Simulation summary

We ran r2SCAN on orthorhombic copper(II) sulfide and found that its one-dimensional r.m.s. amplitude of vibration of copper atoms at 298 K is 0.141 Å and its one-dimensional r.m.s. amplitude of vibration of sulfur atoms at 298 K is 0.107 Å. We ran PBEsol on La2RhPdB2N2 [#5] (remark: doubtful: it relaxed to a cell whose proportions differ from the given one's by over 8%) and found that its density of states within about 0.4 eV of the Fermi energy is 0.301 states/eV per atom and its total-energy difference E − E(ordered P-4m2) is -4.779 meV/atom. When Nb2Pd9Sb [#123] is calculated with r2SCAN, the spectral reflectance R(λ) at 450 nm is 57 %, the spectral reflectance R(λ) at 550 nm is 61 %, the spectral reflectance R(λ) at 633 nm is 62 % and the spectral reflectance R(λ) at 650 nm is 61 %. When RuTe2 [Pa-3] is calculated with HSE06, the calculated min. direct gap is 1.01 eV, the calculated energy gap including spin-orbit interaction is 0.72 eV and the calculated smallest same-k valence-to-conduction gap with SOC is 0.97 eV. When it is measured, the band gap is 0.39 eV (single crystal, optical absorption). We ran r2SCAN+rVV10 on AgSb3Te2 [#164] and found that its mean atomic volume is 28.0 Å³/atom. When Yb5Ge3 [#193] is calculated with r2SCAN, the mean atomic volume is 25.8 Å³/atom. When it is measured, the volume is 24.80 Å³/atom (diffraction). When DyNbO4 [C2/c] is calculated with r2SCAN, the mean Bader atomic volume of dysprosium is 12.7 Å³, the mean Bader atomic volume of niobium is 9.6 Å³ and the mean Bader atomic volume of oxygen is 12.8 Å³. We ran r2SCAN on SrMnN2 [Cmce] and found that its heat of formation is -0.80 eV atom⁻¹.